Crystal, Space group, System, Method, Remark, Result, expt.
Rb2CuC2O6, C2/m, -, r²SCAN+U, -, maximum local spin magnetic moment μ_spin within a sphere 0.66 Bohr magnetons, -
cerium indium bromide (Ce2InBr8), C2/m, -, r²SCAN+U, -, distance to the convex hull 105 meV atom⁻¹; density ρ 4.55 g/cm³, -
CoPtSe4, P2/c, -, DFT-r2SCAN, -, mean density of states in a window of roughly ±0.4 eV centred on E_F 0.349 states/eV per atom, -
CuAu-I ordered GaInAs2, -, -, DFT-HSE06, -, mean atomic volume 25.6 Å³ per atom, -
silver tin cadmium chloride (Ag2SnCdCl6), R3, -, DFT-r2SCAN, -, lowest optical phonon frequency at Γ (imaginary shown as negative) 39.73 cm-1, -
monolayer WSe2 on Nb2CS2, -, -, r²SCAN+rVV10, -, rigid work of separation 0.380 J/m²; equilibrium interlayer distance d_eq 3.15 angstrom; contact work function 5.79 eV; ΔE_vac on adding the sheet -0.457 eV, -
Rh2P(110) on a HoTl(110) substrate, -, -, r²SCAN+rVV10, -, work of separation (WoS) 3.29 J/m²; minimum distance across the interface d_min 2.89 angstrom; ΔΦ (Rh2P relative to HoTl) 1.14 eV, -
RbNdO2(10-14)/InSe(0001) [P63/mmc] heterojunction, -, -, r²SCAN+rVV10 with HSE06 band edges, 4f levels left out, VBO (RbNdO2 relative to InSe) 0.238 eV; CBO (RbNdO2 relative to InSe) 3.91 eV, -
MgCdSi2P4, I-4, Co on Mg's site, r²SCAN with HSE06 band edges, -, "PL FWHM (300 K, hole capture, initial charge -1) 0.25 eV", -
copper tin antimonide (Cu3Sn2Sb), P63/mmc, start: r²SCAN, G0W0@r²SCAN, -, G0W0 electron lifetime at 2 eV 11.7 fs; G0W0 electron inelastic mean free path at 2 eV 11.5 nm; τ_h at 2 eV (G₀W₀) 12.6 fs; G0W0 hole inelastic mean free path at 2 eV 9.0 nm; G0W0 electron inelastic mean free path at 5 eV 2.5 nm, -
intermetallic Zr2CoNi6, C2/m, -, r²SCAN + spin-orbit coupling, -, total spin magnetisation (μ₀M_spin) 0.23 T, -
intermetallic PtCo, R-3m, lattice parameters set to PtRu values, DFT-r2SCAN, -, mean density of states in a window of roughly ±0.2 eV centred on E_F 0.906 states/eV per atom; mean Fermi velocity ⟨v_F⟩ 4.119 10⁵ m/s; spin polarisation in the vicinity of the Fermi level -60.89 %; largest local spin magnetic moment μ_spin 2.090 Bohr magnetons, "PtCo (P4/mmm): ordered moment 1.7 μB (for Co, on a powder)"
MgUB2O7, Pbcm, -, DFT-r2SCAN, -, shear modulus G 36.8 GPa; modulus of elasticity 97.9 GPa; lateral contraction ratio ν 0.33; density ρ 4.64 g/cm³; bulk modulus 85.1 GPa; universal anisotropic index 7.2, "density 4.7 g/cm³ (orthorhombic, X-ray diffraction)"
intermetallic HfTi2Ag, P4/mmm, -, DFT-r2SCAN, -, magnitude of the Ti quadrupole coupling constant 6.24 MHz; Ti NQR frequency ν_NQR (highest line) 1.34 MHz; electric field gradient (EFG) V_zz at silver nuclei -6.33 ×10²¹ V/m²; η of the EFG at Ag 0.00, -
intermetallic MnAu6Ga, C2/m, -, DFT-r2SCAN, -, minimum Au–Ga interatomic distance 2.60 angstrom; minimum Mn–Au interatomic distance 2.78 angstrom; nearest-neighbour spacing d(Au–Au) 2.84 angstrom, -
indium titanium oxide (In2TiO5), Cmcm, -, DFT-r2SCAN, -, highest longitudinal-optic (LO) polar mode frequency 822 cm-1, -
RbLiPtF6, P312, -, DFT-r2SCAN, -, lowest optical phonon frequency at Γ (imaginary shown as negative) 62.04 cm-1; average high-frequency dielectric constant 2.137; orientationally averaged refractive index in the long-wavelength limit 1.462; extraordinary minus ordinary refractive index -0.042, -
BaAuIn2Ge, I4mm, -, SevenNet-0 (machine-learned potential), -, mean atomic volume 27.0 Å³ per atom, -
gallium aluminum nitride (Ga3AlN4), P-43m, "Ga_{Al}, Δμ at the growth limit of lowest defect ΔH_f", r²SCAN with HSE06 band edges, -, midgap formation energy 0.04 eV, -
LaFe2Al, R-3m, -, AM05+SOC, -, net magnetization 0.82 Bohr magnetons per atom, -
tantalum vanadium silicide (TaV2Si6), C222, -, DFT-r2SCAN, -, bulk modulus K 189 GPa, -
lanthanum nickel antimonide (La2NiSb), Pnma, uniaxially strained by +2% along [001], DFT-HSE06, -, mean atomic volume 27.9 Å³ per atom, -
LiH2C5O4, P-1, -, DFT-r2SCAN, -, electron effective mass m* 7.90 m_e, -
ScYGeO5 (110) surface, C2/c, "top layer O, then YGeO, from the bulk band edges", DFT-r2SCAN, -, conduction band minimum below the vacuum level 2.17 eV, -